Q: What does r2SCAN meta-GGA give for Zr2NiAl8 in P4/mmm, tetragonal?
A: The mean Bader basin volume (Zr) is 16.3 Å³, the mean Bader basin volume (Ni) is 28.6 Å³ and the mean Bader basin volume (Al) is 15.0 Å³.

In experiments on W (Im-3m), the cohesive energy is 850 kJ/mol.
Q: What does r2SCAN meta-GGA give for tungsten (W)?
A: The cohesive energy is 7.97 eV per atom.

Task: estimate the r2SCAN meta-GGA result for CaPtZnGe2 in I-4m2, tetragonal.
Answer: quadrupole coupling size (Zn) 2.45 MHz, highest NQR line (Zn) 0.736 MHz, field gradient Vzz (Ge) 3.80 ×10²¹ V/m², quadrupole coupling size (Ge) 18.0 MHz and highest NQR line (Ge) 2.98 MHz

Task: estimate the r2SCAN meta-GGA result for Ca5Ni in Pnma, orthorhombic.
Answer: plasma frequency 2.44 eV, rms Fermi velocity 3.16 ×10⁵ m/s, resistivity times mean free path 28.1 ×10⁻¹⁶ Ω m², lowest plasma frequency 2.30 eV, highest plasma frequency 2.65 eV and resistivity times mean free path along best axis 24.6 ×10⁻¹⁶ Ω m²

Task: estimate the DFT (PBEsol) result for a neutral hafnium monovacancy (V_Hf) (next to 2 Hf, 2 In and 10 Zn) in Hf2Zn3In in Fmmm, orthorhombic (calculated in a cell of 36 atoms).
Answer: density of states within about 0.4 eV of the Fermi level 0.511 states/eV per atom

Q: What does HSE06 hybrid DFT give for ordered Mg0.5Hg0.5Se in I-42d, tetragonal?
A: The calculated least direct gap is 1.69 eV, the calculated band gap with spin-orbit coupling is 1.58 eV and the calculated least direct gap with spin-orbit coupling is 1.58 eV.

Q: What does DFT (PBEsol) give for ordered Cs0.5Rb0.5InCl3 in Cm, monoclinic?
A: The static permittivity is 5.6.

Q: What does r²SCAN+rVV10 give for the delta-gallium selenide (11-20) surface?
A: The surface energy is 0.84 J/m².

Q: What does r²SCAN+rVV10 give for non-crystalline Ge0.63Nb0.29Ti0.08Ox (remark: a learned potential made the glass; the cells have voids)?
A: The harmonic heat capacity (500 K) is 0.610 J/(g K) and the harmonic heat capacity (600 K) is 0.635 J/(g K).

Task: estimate the r²SCAN+rVV10 result for LaZrSb in P4/nmm, tetragonal.
Answer: log moment slope with log volume 0.72 and hydrostatic bulk modulus 76.0 GPa

Q: What does DFT-LDA give for SrRu2GeAs in I4mm, tetragonal (+3% (001) biaxial strain, out-of-plane dimension fixed)?
A: The density of states within about 0.2 eV of the Fermi level is 0.471 states/eV per atom, the energy relative to the unstrained cell is 29.30 meV/atom and the mean in-plane stress, positive in tension is 8.207 GPa.

Q: What does HSE06 hybrid DFT give for RbAgMoCl6 in P312, trigonal?
A: The sizes of the largest moments within atomic spheres (Mo) is 1.41 μB.

Measurements on CaZrO3 (Pm-3m) find a volume of 12.99 Å³/atom (diffraction).
Q: What does r2SCAN meta-GGA give for calcium zirconate (CaZrO3) in P4mm, tetragonal?
A: The volume is 14.2 Å³ per atom.

Q: What does r2SCAN meta-GGA give for ZnTlAlSeTe3 in P1, triclinic (remark: without LO-TO splitting)?
A: The top optical phonon is 332 cm⁻¹.

Task: estimate the r2SCAN meta-GGA result for Li3LaP2 in P-3m1.
Answer: field gradient Vzz (La) -1.64 ×10²¹ V/m², field gradient's asymmetry (La) 0.00, quadrupole coupling size (La) 8.16 MHz, highest NQR line (La) 1.75 MHz, field gradient Vzz (P) 0.41 ×10²¹ V/m² and field gradient's asymmetry (P) 0.00

Q: What does r2SCAN meta-GGA give for Na2HgGe2S6 in Cc, monoclinic?
A: The electrons per atom (filled shells, Hg 5d) is 9.9, the band centre from the valence band top (filled shells, Hg 5d) is -5.90 eV, the electrons per atom (filled shells, Ge 4s) is 1.2, the band centre from the valence band top (filled shells, Ge 4s) is -9.99 eV, the electrons per atom (filled shells, Ge 4p) is 2.2 and the electrons per atom (filled shells, S 3p) is 4.8.

Task: estimate the DFT (PBEsol) result for CaIn2Sb in C2/m, monoclinic.
Answer: volume 25.9 Å³ per atom

Task: estimate the r²SCAN with HSE06 band edges result for an arsenic-for-tin substitution (As_Sn) in half-Heusler hafnium nickel tin in F-43m, cubic (at the defect's most favorable μ limit) (remark: further charges may be stable).
Answer: formation energy with Fermi level at valence band top (charge +1) -0.17 eV and formation energy with Fermi level at valence band top (charge 0) 0.29 eV

Task: estimate the r²SCAN+SOC result for Cu2HgSiSe2S2 in C2, monoclinic (remark: The undoped crystal's own electrons and holes change the coefficient by 10 μV/K or more up to 10¹⁸ per cm³ at 600 K and up to 10¹⁹ at 900 K, and the second set's often at heavier doping and lower temperature too. Those values, of which some even have their sign reversed, hang on the gap, and on giving electrons and holes the same relaxation time. r2SCAN usually makes a gap too narrow. HSE06 gives these bands a gap of 1.19 eV).
Answer: undoped Seebeck coefficient (third, 300 K) -684 μV/K, undoped Seebeck coefficient (third, 600 K) -287 μV/K and undoped Seebeck coefficient (third, 900 K) -166 μV/K

Q: What does DFT (PBEsol) give for 2H-copper scandium oxide in P63/mmc, hexagonal?
A: The shear modulus is 47 GPa and the Young's modulus is 127 GPa.

Q: What does r²SCAN with HSE06 band edges give for a silicon-for-nitrogen substitution (Si_N) in Hf2N2S in P-3m1, trigonal (at the defect's most favorable μ limit) (remark: further charges may be stable)?
A: The formation energy with Fermi level at valence band top (charge +3) is 1.61 eV, the formation energy with Fermi level at valence band top (charge +2) is 2.74 eV, the formation energy with Fermi level at valence band top (charge +1) is 3.91 eV, the formation energy with Fermi level at valence band top (charge 0) is 5.35 eV and the formation energy with Fermi level at valence band top (charge -1) is 6.94 eV.

Task: estimate the r²SCAN+U result for Cu3GeBr2F6 in C2/m, monoclinic.
Answer: energy of formation -1.67 eV per atom

Task: estimate the HSE06 hybrid DFT result for Na2CuHgF6 in P21/c, monoclinic.
Answer: calculated least direct gap 4.22 eV and calculated band gap with spin-orbit coupling 4.14 eV

Task: estimate the r2SCAN meta-GGA result for Sc3SnN in Pm-3m, cubic.
Answer: shear modulus 83 GPa and Young's modulus 201 GPa